Calculations on TeO3 in R-3c (-0.8% uniaxial strain along [0001]) with PET-OMAD-S (machine-learned potential) yield an atomic volume of 12.2 Å^3/atom. As measured, unstrained TeO3 (R-3c) has a volume of 11.35 Å³/atom (diffraction).
Calculations on In3BP4 in Amm2 with HSE06 hybrid DFT yield an atomic volume of 21.7 Å^3/atom.
With r2SCAN+rVV10, we obtain for Bi5Ir2O12 in C2/m an atomic volume of 14.3 Å^3/atom.
With r2SCAN meta-GGA, we obtain for Fe4Ni3 in I4/mmm an atomic volume of 11.4 Å^3/atom.
Calculations on ZnBr3 in C2 with PET-OMat-S (machine-learned potential) yield an atomic volume of 38.0 Å^3/atom.
Calculations on B1 ZnSe with DFT (PBEsol) yield an atomic volume of 18.3 Å^3/atom. In experiments on ZnSe (F-43m), the volume is 22.76 Å³/atom (diffraction).
Calculations on Rb2TeF7 in C2/c with r2SCAN meta-GGA yield an atomic volume of 17.1 Å^3/atom.
With DFT (PBEsol), we obtain for Ta4VCo5 in P4/mmm an atomic volume of 13.2 Å^3/atom.
With HSE06 hybrid DFT, we obtain for Cd3S2Se in Immm an atomic volume of 21.2 Å^3/atom.
With rMS-RPBEl, we obtain for Nb5WC3 in P3m1 an atomic volume of 13.8 Å^3/atom.
With DFT (PBEsol), we obtain for Sr5Ca3Ni4 in P1 an atomic volume of 31.6 Å^3/atom.
With HISS, we obtain for Ni2Li in P-3m1 (remark: doubtful) an atomic volume of 11.8 Å^3/atom.
Calculations on HfTiNbGa in P4mm with r2SCAN meta-GGA yield an atomic volume of 17.9 Å^3/atom.
Calculations on Pd4ZnAl in Pnma with r2SCAN meta-GGA yield an atomic volume of 14.4 Å^3/atom.
Calculations on InBiS2 in P2/c with DFT (PBEsol) yield an atomic volume of 25.2 Å^3/atom.
With r2SCAN+U, we obtain for Ag6Mn3Cl14 in P3 an atomic volume of 24.1 Å^3/atom.
Calculations on Sc7C2Cl10 in C2/m with r2SCAN meta-GGA yield an atomic volume of 20.4 Å^3/atom.
With r2SCAN meta-GGA, we obtain for Y11Cu4Zn9 in Cmmm an atomic volume of 21.5 Å^3/atom.
With r2SCAN meta-GGA, we obtain for TiIr2Al3 in Pmc21 an atomic volume of 15.1 Å^3/atom.
With PET-MAD-S 1.6 (machine-learned potential), we obtain for Ag2CuAsSe4 in Fmm2 an atomic volume of 24.4 Å^3/atom.
Calculations on HgSiCl6 in R-3 with r2SCAN-L yield an atomic volume of 22.5 Å^3/atom.
Calculations on Rb3VCO8 in Cm with r2SCAN meta-GGA yield an atomic volume of 16.6 Å^3/atom.
Calculations on NbRh3 in Pm-3m with HSEsol yield an atomic volume of 13.9 Å^3/atom. Measurements on it find a volume of 14.34 Å³/atom (diffraction).
With r2SCAN+rVV10, we obtain for Ac4CoCl5 in Immm an atomic volume of 31.3 Å^3/atom.